WGe2Ru in Fm-3m / PBEsol / K0: 226 GPa
tetragonal BeZnSe2 in P-4m2 / LDA / K0: 78 GPa
alpha-Zr in P6_3/mmc / PBE / K0: 94 GPa [experimental value: bulk modulus 89 GPa]
In2GaN3 in P-3m1, +2% biaxial strain in the (0001) plane / PBEsol / K0: 167 GPa
tetragonal EuOs2Si2 in I4/mmm / r2SCAN / K0: 131 GPa
MgAl2O4 spinel in Fd-3m / PBEsol / K0: 190 GPa [experimental value: bulk modulus 196 GPa (spinel)]
tetragonal IrCu2Al3 in P4/mmm / PBEsol / K0: 161 GPa
cubic KLi3Br4 in Pm-3m / PBEsol / K0: 23 GPa
CuAu-ordered GaAlAs2 in P-4m2, uniaxial strain ∥ [001]: +1.6% / PBEsol / K0: 69 GPa
tetragonal NiPtCu2 in I4/mmm / PBEsol / K0: 213 GPa
Ti(PO4)F in C2/c / r2SCAN+rVV10 / K0: 79 GPa
trigonal Lu2YMg3 in P-3m1 / r2SCAN / K0: 46 GPa
rhombohedral KBe2(BO3)F2 in R32 / r2SCAN+rVV10 / K0: 55 GPa [experimental value: bulk modulus 32 GPa (synchrotron powder XRD to 9.7 GPa)]
orthorhombic Li3SbS4 in Pmn2_1 / r2SCAN / K0: 31 GPa
rhombohedral ZnSiN2 in R-3m, +0.8% (0001) biaxial strain / PBEsol / K0: 239 GPa
HgZnSeTe in R3m / Stillinger-Weber (force field) / K0: 56 GPa
cubic NbMo in Pm-3m / PET-OMAD-S (machine-learned potential) / K0: 201 GPa
Au4In3Sn5 in P-43m / r2SCAN / K0: 72 GPa
cubic Ga4NAs3 in P-43m / PET-OMAD-S (machine-learned potential) / K0: 82 GPa
PbMgGe2O6 in P-3 / r2SCAN+rVV10 / K0: 64 GPa
C15 SrPd2 / PBEsol / K0: 98 GPa
MgCdAl3InS8 in R3m / PET-OMAD-S (machine-learned potential) / K0: 79 GPa
rhombohedral BAlSb2 in R3m / PBEsol / K0: 67 GPa
rhombohedral ScYN2 in R3m / PET-OMat-S+D3(BJ) (machine-learned potential) / K0: 127 GPa